Calculated properties

PET-OMAD-S (machine-learned potential) gives Al2InPAs2 [I-4m2] an arithmetic mean of the Voigt and Reuss shear moduli of 31.56 GPa, a Hill-averaged Young's modulus of 81.90 GPa, a single-crystal elastic constant C11 of 118.2 GPa, a single-crystal elastic constant C12 of 32.72 GPa, a single-crystal elastic constant C13 of 52.98 GPa and a single-crystal elastic constant C33 of 93.14 GPa.
PBEsol gives B1 scandium arsenide a cell volume per atom of 20 Å³ per atom. Experimentally, it has a volume of 20.39 Å³/atom (diffraction).